Simulation summary

According to r²SCAN with HSE06 band edges, Ba on Cs's site in Cs2SO4 (Pnma) (site 4c at 0.01 0.25 0.2, in the growth that favours it most) (remark: further charges may be stable) has a ΔEf(q = +1) with the Fermi energy at the VBM of -3.52 eV and a ΔEf(q = 0) with the Fermi energy at the VBM of 1.82 eV.
At the r²SCAN and r²SCAN+rVV10 level, Cd4Te3Se (Pmm2) (remark: signs depend on the cell's orientation) shows an electronic contribution to the electro-optic coefficient r42 of 4.56 pm/V, an electronic contribution to the electro-optic coefficient r23 of 4.54 pm/V, an electronic contribution to the electro-optic coefficient r51 of -4.42 pm/V, an electronic contribution to the electro-optic coefficient r13 of -4.41 pm/V and an electronic contribution to the electro-optic coefficient r33 of -0.01 pm/V.
According to r²SCAN+rVV10, Fd-3m Ge(111) on P-3m1 MgAl2C2(0001) has a work per unit area to separate the interface into two free surfaces of 1.52 J/m2, a closest atomic contact across the interface of 2.04 angstrom and a dipole potential step across the interface of 1.80 eV.
At the DFT-HSE06 level, GaCuZr (Pnma, no. 62) shows a density of states N(E) averaged over approximately EF ± 0.4 eV of 0.518 states/eV per atom.
At the r²SCAN+U+rVV10 level, Sr3Fe2O5Br2 (I4/mmm) shows an energy separation to the next valence band of the same spin of 0.00 eV.
At the DFT-PBEsol level, VSi2 (Fm-3m, no. 225) shows a V/N of 15.4 Å3/atom. Measurements on VSi2 (P6422) find a volume of 12.82 Å³/atom (diffraction).
At the r²SCAN+rVV10 level, a configurationally random alloy of AgIn(Te0.25S0.75)2 (I-42d, no. 122) shows a formation energy from the elements of -0.48 eV atom⁻¹.
At the DFT-r2SCAN level, GaNi2Tb6 (Immm, no. 71) shows a C44 of 26.5 GPa, a C55 of 20.8 GPa and a C66 of 22.0 GPa.
At the optB88-vdW level, Ag3In2Sr (P6/mmm, no. 191) shows a density of states N(E) averaged over approximately EF ± 0.2 eV of 0.459 states/eV per atom.
At the DFT-r2SCAN level, AlIn2Au4Sr2 (I4/mmm, no. 139) shows a total DOS at the Fermi energy calculated with SOC of 0.35 per eV per atom.
According to DFT-r2SCAN, Ir2RhFe5 (I4/mmm, no. 139) has a magnetic moment on the rhodium atom of 1.12 Bohr magnetons and a magnetic moment on the iridium atom of 0.91 Bohr magnetons.
At the DFT-r2SCAN level, Hg5S2Se2Te (Imm2, no. 44) (remark: without LO-TO splitting) shows a highest phonon wavenumber at q = 0 (without LO–TO splitting) of 234 1/cm.